crystal & symmetry & case & theory & remark & result & lab value \\
\hline
orthorhombic Cu3Sn(100) on a B3 AlSb(110) substrate & - & - & r²SCAN+rVV10 & this method failed a lab check: work of separation & ideal work of separation (W_sep) 1.19 J m⁻² & - \\
triclinic HfCu2NaCl8 & #2 & - & HSE06 hybrid DFT & - & calculated band gap 1.02 eV & - \\
monoclinic C15H14FNO4 & #7 & - & HSE06 hybrid DFT & - & calculated Eg^dir 5.11 eV; calculated fundamental gap including spin–orbit effects 5.11 eV & - \\
tetragonal SnFe4Se3S2 & #139 & - & r²SCAN+rVV10 & - & cell volume per atom 21.2 Å3/atom & - \\
CsAsSe2 & Pbca & Ge on As's site & HSE06 hybrid DFT & - & ε(+/0) − Ev 0.33 eV; Ec − ε(+/0) 1.67 eV; ε(0/-) − Ev 0.79 eV; Ec − ε(0/-) 1.21 eV & - \\
monoclinic VCrSiO5 & #15 & - & r2SCAN meta-GGA & the magnetic order is undecided & net spin moment 0.00 μ_B/atom & - \\
stannite-type ZnCu2SiTe4 & - & Cu_Zn defect, in the growth that favours it most & r²SCAN+rVV10 with HSE06 band edges & - & defect formation enthalpy with the Fermi energy at midgap -0.18 eV & - \\
trigonal In2AuPt & #164 & - & rSCAN & - & ΔEf -0.45 eV atom⁻¹ & - \\
orthorhombic TiOF2 (titanium oxyfluoride) & #20 & - & r2SCAN meta-GGA & - & ΔEf -3.54 eV atom⁻¹ & - \\
LiTlNd2Mo4O16 & C2/c & Tl vacancy, in the growth that favours it most & r²SCAN with HSE06 band edges & further charges may be stable & defect formation enthalpy with the Fermi energy at midgap 0.68 eV & - \\
orthorhombic AgCaPO4 & #63 & (1 1 2) surface plane, O-terminated, with O beneath, from the bulk band edges & HSE06 hybrid DFT & - & surface IP 6.59 eV & - \\
hexagonal SnZnNb4C2 & #187 & - & r2SCAN meta-GGA & - & imaginary dielectric function ε2 (interband only) at 0.5 eV 69; imaginary dielectric function ε2 (interband only) at 0.75 eV 37; imaginary dielectric function ε2 (interband only) at 1 eV 42; imaginary dielectric function ε2 (interband only) at 1.25 eV 42; imaginary dielectric function ε2 (interband only) at 1.5 eV 24; imaginary dielectric function ε2 (interband only) at 2 eV 17 & - \\
tetragonal Ni2FeMn3 & #123 & +1.5% biaxial strain in the (110) plane & r2SCAN meta-GGA & - & min. optical phonon freq. at Γ (imag. as negative) 142.8 cm⁻¹ & - \\
cubic Mn8La7CaO24 & #221 & - & HSE06 hybrid DFT & - & max abs(m) in Mn atomic spheres 3.36 μB & - \\
MgHgSe2 & P3m1 & - & r²SCAN+rVV10 & - & mass-specific isochoric heat capacity at 298 K 0.247 kJ/(kg K) & - \\
monoclinic Mo4Y2O15 & #14 & Nb_Mo defect, site 4e at 0.12 0.1 0.16 & r²SCAN with HSE06 band edges & further charges may be stable & no. of unpaired electrons for defect charge +2 1; no. of unpaired electrons for defect charge +1 0.00; no. of unpaired electrons for defect charge -1 0.00 & - \\
orthorhombic Zn2Ir3Mn & #65 & - & r2SCAN meta-GGA & - & average net Bader charge per Mn atom 0.99 e; average net Bader charge per Ir atom -0.72 e; average net Bader charge per Zn atom 0.59 e & - \\
tetragonal ZrInBa2O6 & #123 & - & r2SCAN meta-GGA & - & Vzz at the Ba nucleus -0.11 ×10²¹ V/m²; EFG asymmetry parameter η at the Ba site 0.00; magnitude of the Ba quadrupole coupling constant 0.618 MHz; highest pure quadrupole resonance frequency of barium 0.309 MHz; Vzz at the In nucleus 1.24 ×10²¹ V/m²; EFG asymmetry parameter η at the In site 0.00 & - \\
cubic TlBr(100)/cubic Cu3TaS4(100) interface & - & - & r²SCAN+rVV10 with HSE06 band edges & - & barrier height for holes going from TlBr to Cu3TaS4 0.06 eV; barrier height for electrons going from Cu3TaS4 to TlBr -0.93 eV & - \\
tetragonal Ga2Ti4VTa & #139 & +2% biaxial strain in the (001) plane, other dimensions held & DFT (PBEsol) & - & net spin moment 0.20 μ_B/atom & - \\
orthorhombic Sn3La5Ca & #62 & - & r2SCAN meta-GGA & - & calculated density 5.78 g/cm^3; energy relative to competing phases 33 meV/atom; cohesive energy (E_coh) 4.22 eV atom⁻¹; density of states at the Fermi level 0.46 per eV per atom & - \\
cubic CrRb2F6 & #225 & - & r²SCAN+U & - & μ_Cr 1.63 μB & - \\
rock-salt titanium carbide & - & +2% uniaxial strain along [111] & HSE06 hybrid DFT & - & cell volume per atom 10.1 Å3/atom & unstrained TiC (Fm-3m): volume = 10.13 Å³/atom (diffraction) \\
monoclinic Sn2Se3 (tin sesquiselenide) & #9 & - & r²SCAN+rVV10 & - & upper limit on the depth of the polar energy well -50.8 meV/atom; energy difference ΔE (non-polar reference minus polar structure) -50.8 meV/atom & - \\